At the a hybrid's calculation of manganese's light (HSE06 ΔSCF on r²SCAN+U's structure, scaled to measurement) level, olivine-type CaYGaO4 shows a Mn²⁺ emission energy of 1.751 eV.

According to a hybrid's calculation of manganese's light (HSE06 ΔSCF on r²SCAN+U's structure, scaled to measurement), spinel Lu2MgS4 has a Mn²⁺ emission energy of 2.31 eV.

According to a hybrid's calculation of manganese's light (HSE06 ΔSCF on r²SCAN+U's structure, scaled to measurement), RbKZnI4 (No. 11) has a Mn²⁺ emission energy of 2.193 eV.